1. HgPbTe2 (space group Amm2, No. 38): LDA (remark: doubtful) average Fermi velocity 4.353 10⁵ m/s
2. Y2ScAlC (space group P4/mmm): r²SCAN reflectance (λ = 450 nm) 54 %, reflectance (λ = 550 nm) 48 %, reflectance (λ = 633 nm) 47 %, reflectance (λ = 650 nm) 46 %
3. Hg2MgTe3 (space group Cmc2_1, No. 36): r2SCAN+D4 direction-averaged hole mass mh (harmonic mean) 0.201 m_e
4. Ba3Bi2O9Te (space group P-3c1, No. 165): r²SCAN average volume per atom 16.5 Å^3/atom; vs measured: volume 16.41 Å³/atom (diffraction)